crystal & space group & system & measured & theory & result \\
\hline
Ba$_3$BiO$_6$ & P2$_1$/c & - & - & r²SCAN+rVV10 & shear modulus G 27 GPa; E-modulus 74 GPa \\
Bi2MoO6 & P21/c & - & Bi2MoO6 (orthorhombic gamma (Aurivillius), Pca21): band gap = 2.64 eV (powder, UV-visible diffuse reflectance) & HSEsol & calculated energy gap 3.72 eV \\
Ir$_2$PtRh$_3$Ti$_2$ & Fmmm & - & - & RPA@r²SCAN & ΔH$_{mix}$ relative to TiIrPt$_2$ (P4/mmm) and TiIrRh$_2$ (P4/mmm) -31.75 meV atom⁻¹ \\
Al4GeS7 & Pmn21 & holes & - & r²SCAN with spin–orbit coupling & maximum power factor per unit relaxation time (PF/τ) at 300 K 12 ×10¹⁰ W/(m K² s); maximum power factor per unit relaxation time (PF/τ) at 600 K 15 ×10¹⁰ W/(m K² s); maximum power factor per unit relaxation time (PF/τ) at 900 K 15 ×10¹⁰ W/(m K² s) \\
Ge$_4$MoTi & Cmmm & - & - & r2SCAN meta-GGA & plasma energy 4.69 eV; Fermi velocity v$_F$ (rms) 5.93 ×10⁵ m/s; interconnect figure of merit ρλ 14.0 ×10⁻¹⁶ Ω m²; minimum unscreened plasma frequency 4.18 eV; maximum plasma frequency 5.14 eV; figure of merit ρλ along the optimal transport axis 11.9 ×10⁻¹⁶ Ω m² \\
AgAlSe2 & P3m1 & - & AgAlSe2 (chalcopyrite, I-42d): band gap = 2.55 eV & HSE06 hybrid DFT & calculated energy gap 1.87 eV \\
Pt2AgCu & P4mm & - & - & r²SCAN+rVV10 & volume per atom 14.7 Å³ per atom \\
Li$_2$O$_5$Si$_2$ & Imm2 & temperature: 300 & - & Boltzmann equation in r²SCAN & direction-averaged lattice contribution to the thermal conductivity at 300 K from Boltzmann transport theory at the r2SCAN level 34.86 W/m-K; smallest principal value of the lattice thermal conductivity tensor at 300 K calculated with the r²SCAN functional 10.29 W/m-K; lattice thermal conductivity anisotropy κ$_{max}$/κ$_{min}$ at 300 K (r2SCAN) 7.8; mean relative phonon linewidth at 300 K (r2SCAN) 0.9 %; fraction of the phonon thermal conductivity carried by interband tunneling at 300 K (r2SCAN BTE) 0.84 % \\